LiPb$_2$YTe$_4$ in P2/m by r2SCAN shifted to the HSE06 gap+SOC → static refractive index n(0) 3.58, high-frequency dielectric constant ε$_∞$ 12.8, real part of the complex refractive index at 589 nm 4.25, long-wavelength refractive-index anisotropy 0.130, birefringence at 589 nm 0.510, photon energy at which the direct absorption coefficient reaches 1 μm⁻¹ 1.01 eV
ordered Ba$_{0.75}$Sr$_{0.25}$ in I4/mmm by DFT (LDA) → D(E) averaged from about 0.2 eV below to about 0.2 eV above E$_F$ 1.579 states/eV per atom, avg. Fermi velocity v$_F$ 2.725 10⁵ m/s
Pb$_2$SnS$_2$Cl$_2$ in C2/m by r2SCAN+rVV10 → ΔE$_f$ -0.9 eV/atom
MgZr$_2$Ta in Pmmm by DFT (r2SCAN) → unscreened plasma frequency 4.33 eV, root mean square (RMS) electron velocity on the Fermi surface 3.61 ×10⁵ m/s, λ × ρ$_0$ 10.5 ×10⁻¹⁶ Ω m², min. plasma freq. 3.32 eV, max. plasma freq. 5.26 eV, resistivity × MFP along the best axis 7.02 ×10⁻¹⁶ Ω m²
BiZrSbO6 in P-31c by DFT (r2SCAN) → m*$_{DOS}$ (electrons) 0.53 mₑ, effective density of states in the conduction band at 300 K 9.6e+18 cm⁻³, gap to the next-higher conduction band 0.72 eV, valence-band hole effective mass 0.63 mₑ, hole DOS mass m$_{dh}$ 0.61 mₑ, valence-band effective DOS at 300 K 1.2e+19 cm⁻³
PdPt$_2$Cu in Imma by DFT (r2SCAN) → density of states at the Fermi energy including spin-orbit interaction 0.86 per eV per atom
AcCuTeO6 in P312, (11-20) surface, 10.4 Å film by HISS → maximum site-projected spin moment 1.139 Bohr magnetons
2H-NbSe$_2$ by r2SCAN+rVV10 → highest phonon frequency ω$_{max}$ 300 cm^-1, arithmetic mean of the phonon frequencies 176 cm^-1, Debye temperature from the first moment of the phonon density of states 338 K, largest frequency gap in the phonon band structure 0 cm^-1, vibrational zero-point energy 32.7 meV/atom, isochoric specific heat capacity (298 K) 0.279 kJ/(kg K); vs lab value: Debye temperature 224 K (layered hexagonal, single crystal, calorimetric, specific heat)
ordered Mg$_{0.2}$Hg$_{0.8}$S in P3m1 by r2SCAN+rVV10 (remark: may be too low, without LO-TO splitting) → highest phonon frequency ω$_{max}$ 377 cm^-1
CdMnH$_2$F$_8$ in C2/m by r2SCAN+U+rVV10 → principal component of the electric field gradient at the cadmium site -10.3 ×10²¹ V/m², asymmetry parameter η of the Cd EFG tensor 0.11, principal component of the electric field gradient at the manganese site -2.38 ×10²¹ V/m², asymmetry parameter η of the Mn EFG tensor 0.35, modulus of the manganese nuclear quadrupole coupling e²Qq/h 19.0 MHz, highest pure quadrupole resonance frequency of manganese 5.57 MHz
ordered MgGa$_{0.5}$Al$_{1.5}$O$_4$ in R3m, point defect P$_{O}$ (next to 3 Al and 1 Mg), 1 in 32 by DFT-PBEsol → substitution energy E$_{sub}$ 8.7 eV
Li$_2$Pt$_2$H$_5$ in Imma by DFT (r2SCAN) → weight fraction released as H$_2$ in the first step 0.11 %
KBC in P$\bar{6}$m2 by DFT (LDA) → V/N 11 Å3/atom
Ba2HfO4 in I4/mmm, Ba on Hf's site by r2SCAN with HSE06 band edges (remark: further charges may be stable) → E$_{ZPL}$ (electron capture, initial charge -1) 3.08 eV, Franck–Condon relaxation energy on electron trapping by the -1 charge state 1.43 eV, mean phonon energy ħω for electron capture at q = -1 55 meV, vertical emission energy for radiative electron capture by the -1 state 1.64 eV, emission bandwidth at 300 K for electron capture by a center of charge -1 0.74 eV
ZnSnP$_4$O$_{12}$ in C2/c by DFT (r2SCAN) → elastic constant C$_{11}$ 101 GPa, elastic constant C$_{12}$ 38.5 GPa, elastic constant C$_{13}$ 45.0 GPa, elastic constant C$_{22}$ 102 GPa, elastic constant C$_{23}$ 32.4 GPa, elastic constant C$_{33}$ 43.2 GPa
WRu$_3$Ga$_2$ in P4/mmm by DFT (r2SCAN) → shear modulus μ 93.9 GPa, Young's modulus (Y) 250 GPa, Poisson's ratio (μ) 0.33, mass per unit volume 12.4 g/cc, bulk modulus B 247 GPa, Ranganathan–Ostoja-Starzewski anisotropy index 0.61
ThAu$_2$Si$_2$ in I4/mmm by DFT (r2SCAN) → unscreened Drude ħω_p 4.26 eV, lowest principal unscreened plasma frequency 3.57 eV, ħω of the lowest plasmon 13.91 eV, total solar absorptance of an opaque surface 44 %, daylight transmittance of a 10 nm film 18 %, width of the hyperbolic region 0.00 eV
Mg$_6$La$_4$AgAu in Fmm2 by DFT (r2SCAN) → lowest optical phonon frequency at Γ (imaginary shown as negative) 26.95 cm^-1
Sc2TiSnN in P4/mmm by PET-OMat-S (machine-learned potential) → lowest optical phonon frequency at Γ (imaginary shown as negative) 121.7 cm^-1
Pm-3m LiTl(110) on F-43m BeS(110) by r2SCAN+rVV10 (remark: this method failed a lab check: work of separation) → interfacial work of separation 0.718 J/m²
Sr$_{10}$(PO$_4$)$_6$S in P$\bar{3}$ by r2SCAN shifted to the HSE06 gap → static refractive index n(0) 1.69, high-frequency dielectric constant ε$_∞$ 2.87, real part of the complex refractive index at 589 nm 1.71, long-wavelength refractive-index anisotropy 0.010, birefringence at 589 nm 0.013, Abbe's number 56
V(AsO$_4$)F in P2$_1$2$_1$2$_1$ by r2SCAN+U+rVV10 → mass per unit volume 3.71 g/cc, energy relative to competing phases 14 meV/atom
RhPTe in Pbca by DFT (r2SCAN) → ΔE$_{hull}$ 0.0 meV/atom, atomization energy per atom 4.31 eV/atom, mass per unit volume 7.61 g/cc, formation energy per atom including spin-orbit coupling -0.603 eV/atom
MgTe in R3m, +1% biaxial strain in the (0001) plane by r2SCAN0 (remark: doubtful: the k-mesh, or the interpolation on it, may be too coarse) → calculated band gap 4.1 eV; vs lab value: unstrained MgTe (phase not stated): band gap 3.6 eV
Ca$_4$Mg$_3$Au in P4/mmm by DFT (r2SCAN) → average QTAIM charge of Ca 1.24 e, average QTAIM charge of Mg -1.05 e, average QTAIM charge of Au -1.80 e
Ca$_3$YTiNb$_3$O$_{12}$ in Pc, double counting: following, bands: pbesol, kelvin: 600 by PBEsol+DMFT at 600 K → percentage of magnetic-ion-derived states at the poorer edge of the DMFT gap E$_g$, reported as 0 if E$_g$ is zero or set by a wide band 0.00 %
C$_7$H$_{10}$Cl$_2$F$_6$N$_3$O$_4$P$_3$ in P2$_1$ by r2SCAN+rVV10 → ΔE$_{hull}$ 380 meV/atom, atomization energy per atom 4.34 eV/atom, mass per unit volume 2.06 g/cc
rhombohedral InGaZnO$_4$(11$\bar{2}$0) contacted by fcc Pd(110) by r2SCAN+rVV10 with HSE06 band edges (remark: this method failed a lab check: a barrier's change between two metals on one substrate) → n-type SBH 0.595 eV, p-type SBH 2.39 eV
UCoGe in P6$_3$/mmc by DFT (r2SCAN) → modulus of the germanium nuclear quadrupole coupling e²Qq/h 21.9 MHz, highest pure quadrupole resonance frequency of germanium 3.64 MHz
Mg$_6$NiPt$_5$ in Cmmm by DFT (r2SCAN) → Mg–Pt nearest-neighbor distance 2.67 Å, Mg–Ni nearest-neighbor distance 2.70 Å
InGaS$_3$ in P3c1 by r2SCAN+rVV10 → mass per unit volume 4.09 g/cc, energy relative to competing phases 34 meV/atom, atomization energy per atom 3.75 eV/atom
NiAl2 in I4/mmm by DFT (r2SCAN) → Ni 3d PDOS per atom integrated over occupied states 8.9, occupied Ni 3d band centre relative to E$_F$ -2.42 eV, Al 3p PDOS per atom integrated over occupied states 2.2, occupied Al 3p band centre relative to E$_F$ -3.52 eV